Calculated properties

Compound	Symmetry	Case	Functional	Remark	Result	experimental value
wolframite-type scandium orthotantalate	-	hydrogen incorporated on the oxygen sublattice (next to 2 Sc and 1 Ta), sublattice concentration 1/16	PBEsol	-	calculated widest gap in the density of states around E<sub>F</sub> 3.630 eV; calculated energy gap between occupied and unoccupied states 0.142 eV	-
Cd2 Mg1 Te6 Zn3	Cm	neutral cadmium vacancy (site 1 of 2), supercell size: 36 atoms	LDA	-	calculated widest gap in the density of states around E<sub>F</sub> 0.935 eV; calculated energy gap between occupied and unoccupied states 0.000 eV	-
Cu2 Mn1 Se4 Si1	Pmn2<sub>1</sub>	-	HSE06	-	calculated widest gap in the density of states around E<sub>F</sub> 1.876 eV; calculated energy gap between occupied and unoccupied states 1.876 eV; largest single-site spin moment (m<sub>max</sub>) 4.545 Bohr magnetons	-
C1 Cl1 O2 Pb1	C2/m	phosphorus incorporated on the carbon sublattice, sublattice concentration 1/8	GW (G0W0@r2SCAN)	doubtful: the cell's symmetry or starting geometry may have kept it from a lower structure	calculated widest gap in the density of states around E<sub>F</sub> 2.340 eV; calculated energy gap between occupied and unoccupied states 2.282 eV	-
YScInN3	P2/m	neutral In-on-Y antisite, 24-atom cell	r²SCAN	-	calculated widest gap in the density of states around E<sub>F</sub> 1.758 eV; calculated energy gap between occupied and unoccupied states 1.758 eV	-
ScGaAlN3	P63mc	neutral Sc-on-Ga antisite, 36-atom cell	DSH	-	calculated widest gap in the density of states around E<sub>F</sub> 4.778 eV; calculated energy gap between occupied and unoccupied states 4.778 eV	-
Mo2Se3Te	P3m1	-	HSE06@PBE	-	calculated widest gap in the density of states around E<sub>F</sub> 1.179 eV; calculated energy gap between occupied and unoccupied states 1.179 eV	Mo2Se3Te (alloy, P63/mmc): optical gap 1.42 eV (1 layer, photoluminescence peak)
Mo1 Se1 Te1	P6<sub>3</sub>mc	-	rev-vdW-DF2	-	calculated widest gap in the density of states around E<sub>F</sub> 0.644 eV; calculated energy gap between occupied and unoccupied states 0.644 eV	-
Ge2Si5	I-4m2	Sn substituting for Ge (site 2 of 2), 12.5% Sn	HSE06	-	calculated widest gap in the density of states around E<sub>F</sub> 0.853 eV; calculated energy gap between occupied and unoccupied states 0.853 eV	-